First-principles data

At the DFT (r2SCAN) level, RhPtSn (space group P6₃/mmc) shows a states at the Fermi level of 0.33 per eV per atom. According to r2SCAN+rVV10, (NO)(SO3Cl) (space group P21/c) has a mean Bader charge (N) of 0.94 e, a mean Bader charge (S) of 3.58 e, a mean Bader charge (Cl) of -0.25 e and a mean Bader charge (O) of -1.07 e. At the PET-MAD-S 1.6 (machine-learned potential) level, NaLi₃Ca₄Tl₄Sn₄ (space group P4̄3m) shows a highest zone-centre vibration of the computed cell of 233.0 cm⁻¹ and an energy of mixing from NaCaTlSn and LiCaTlSn in the F-43m structure of -0.017 meV/atom. At the DFT (r2SCAN) level, Ti2Ga3B (space group Imm2) shows a volume of 14 Å³ per atom. According to r2SCAN+U, KNpSnBr₆ (space group P3̄1c) has an energy above hull of 29 meV/atom and a density of 4.13 g/cm³. At the r2SCAN+rVV10 level, the cubic SrS (100)/orthorhombic CsS (011) interface shows a work of separation of 0.248 J/m², a shortest distance across of 3.43 Å and an interface dipole of 0.743 eV. At the DFT (r2SCAN) level, CaPdF₆ (space group R3̄m) shows an energy above hull of 48 meV/atom, a cohesive energy of 3.91 eV/atom and a density of 4.43 g/cm³. Measurements on CaPdF6 (LiSbF6 type, R-3) find a density of 3.8 g/cm³ (direct density measurement). According to DFT (r2SCAN), ScV₄Ru₅ (space group P4/mmm) has an elastic constant (C11) of 365 GPa, an elastic constant (C12) of 155 GPa, an elastic constant (C13) of 157 GPa, an elastic constant (C33) of 344 GPa, an elastic constant (C44) of 97.6 GPa and an elastic constant (C66) of 87.1 GPa. According to rVV10, NaSnBr3 (space group Cmc21) (+1.5% biaxial strain in the (010) plane, other dimensions held) has a lowest optical phonon at the zone centre (negative if imaginary) of 26.86 cm⁻¹. According to SevenNet-l3i5+D3(BJ) (machine-learned potential), MgZnPb₂Br₈ (space group C2/m) has a formation energy of -1.2 eV per atom. According to r2SCAN+rVV10, BaIn₂Ge₂As₂ (space group P3̄m1) has a bulk modulus of 55 GPa. At the DFT-PBEsol level, Cu₂HgGeSTe₂Se (space group Cm) shows a formation energy of -0.2 eV per atom. At the DFT (r2SCAN) level, Ca₄PdZn₃ (space group Pmm2) shows a states at the Fermi level of 0.66 per eV per atom. At the DFT (r2SCAN) level, Sc₈Ge₃PS₄ (space group R3̄m) shows a bulk modulus of 89 GPa. At the hybrid DFT (HSE06) level, gallium(III) sulfide (space group R3̄m) shows a calculated least direct gap of 1.44 eV and a calculated band gap with spin-orbit coupling of 1.01 eV. Experiment gives Ga2S3 (Cc) a band gap of 2.8 eV and a band gap of 3.2 eV. At the hybrid DFT (HSE06) level, LaRuIrAsP (space group C222) shows a density of states within about 0.4 eV of the Fermi level of 0.343 states/eV per atom. At the DFT (r2SCAN) level, Ca₂Pd₁₂P₇ (space group P3̄) shows a bulk modulus of 142 GPa. According to DFT-PBEsol, GaAl2P3 (space group Imm2) (+1% uniaxial strain along [100]) has a lowest optical phonon at the zone centre (negative if imaginary) of 111.9 cm⁻¹, a mean electronic relative permittivity of 9.058, a mean lattice thermal conductivity at 300 K of 38.50 W/(m K), a mean lattice thermal conductivity at 300 K with a single isotope of each element of 39.33 W/(m K) and a long-wavelength refractive index (mean over directions) of 3.010. At the DFT (r2SCAN) level, Na₂BiScO₄ (space group P2/m) shows a formation energy of -2.2 eV per atom. According to DFT (r2SCAN), dichromium pentoxide (space group Pmmn) has a mean field temperature of 396 K, a Curie Weiss temperature of -207 K, a magnon bandwidth of 248 meV and a fastest magnon speed of 60 km/s. In experiments on Cr2O5 (phase not stated), the Curie-Weiss temperature is -140 K. According to DFT (r2SCAN), the (213̄0) surface of SrPd₃Zn₂ (space group P6/mmm) has a surface energy of 1.2 J/m². According to DFT (r2SCAN), Lu₄PdGa₁₂ (space group Im3̄m) has a calculated band gap of 0.0 eV. At the HSEsol level, CoRh2Pt (space group I-4m2) shows a lowest optical phonon at the zone centre (negative if imaginary) of -72.02 cm⁻¹. According to r2SCAN+rVV10, the (102) surface of Zr₃In (space group P4/mmm) has a surface energy of 1.7 J/m². According to DFT (r2SCAN), AgZn4 (space group Immm) has a plasma frequency of 8.59 eV, a rms Fermi velocity of 13.1 ×10⁵ m/s, a resistivity times mean free path of 9.18 ×10⁻¹⁶ Ω m², a lowest plasma frequency of 7.44 eV, a highest plasma frequency of 9.40 eV and a resistivity times mean free path along best axis of 7.87 ×10⁻¹⁶ Ω m². According to vdW-DF-C09, SrCa3Po4 (space group Pm-3m) (remark: without LO-TO splitting) has a highest zone-center phonon frequency of 150 cm⁻¹. At the DFT-PBEsol level, TaNiAl (space group P6̄m2) (same cell size and shape as TaNiGa) shows a density of states within about 0.2 eV of the Fermi level of 0.822 states/eV per atom, a mean Fermi velocity of 2.326 10⁵ m/s and a largest spin moment on one atom of 0.000 μB. According to r2SCAN+rVV10, Ba₄Sb₂O (space group I4mm) has a shear modulus of 21 GPa and a Young's modulus of 53 GPa. At the DFT (r2SCAN) level, MgPd14Pt (space group P4/mmm) shows a net magnetic moment of 0.3 μB per atom. At the DFT-PBEsol level, Ca substituting for Ba in BaZn2 (space group Imma) (1 in 8) shows a substitution energy of -0.1 eV. At the SCAN level, chalcopyrite magnesium silicon phosphide shows a volume of 21 Å³ per atom. When MgSiP2 (I-42d) is measured, the volume is 20.65 Å³/atom (diffraction). At the DFT (r2SCAN) level, YRhSi (space group P4/nmm) shows an elastic constant C33 of 128.8 GPa, an elastic constant C44 of 68.88 GPa, a Poisson's ratio (Hill average) of 0.247, a longitudinal speed of sound in a polycrystal of 5.590 km/s, a transverse speed of sound in a polycrystal of 3.242 km/s and an elastic Debye temperature of 403.0 K.